Computed values

We ran r2SCAN on cubic GaMo4Se4S4 (F-43m, #216) and found that its volume is 19.9 Å³ per atom. When orthorhombic Zr2Mo (Cmcm, #63) is calculated with r2SCAN, the volume is 20.4 Å³ per atom. We ran r2SCAN+D3(BJ) on solid hydrogen peroxide (HO) (P41212) and found that its volume is 7.4 Å³ per atom. Measurements on it find a volume of 8.24 Å³/atom (diffraction). When orthorhombic CaYbCo4Ge4 (Cmmm, #65) is calculated with BEEF-vdW, the volume is 16.3 Å³ per atom. We ran rVV10 on rhombohedral CH6F6N3As (R-3m, #166) and found that its volume is 9.6 Å³ per atom. When rhombohedral Li3Pa3HfSe8 (R-3m, #166) is calculated with r2SCAN, the volume is 24.6 Å³ per atom. We ran PBEsol on orthorhombic Hf2Zr2CN3 (Pmm2, #25) and found that its volume is 11.8 Å³ per atom. We ran r2SCAN+rVV10 on triclinic Cs2PbO2 (P-1, #2) and found that its volume is 27.6 Å³ per atom. When orthorhombic CsRbLi2Zn2O4 (C222, #21) (+1% uniaxial deformation along [001]) is calculated with PBEsol, the volume is 14.4 Å³ per atom. We ran r2SCAN on monoclinic Ba6RhAg2As (P21/c, #14) and found that its volume is 41.6 Å³ per atom. When orthorhombic SrB2Se4 (Cccm, #66) is calculated with PET-OMAD-S+D3(BJ) (machine-learned potential), the volume is 20.8 Å³ per atom. We ran r2SCAN on tetragonal Au2ZnIn (P4mm, #99) and found that its volume is 18.5 Å³ per atom.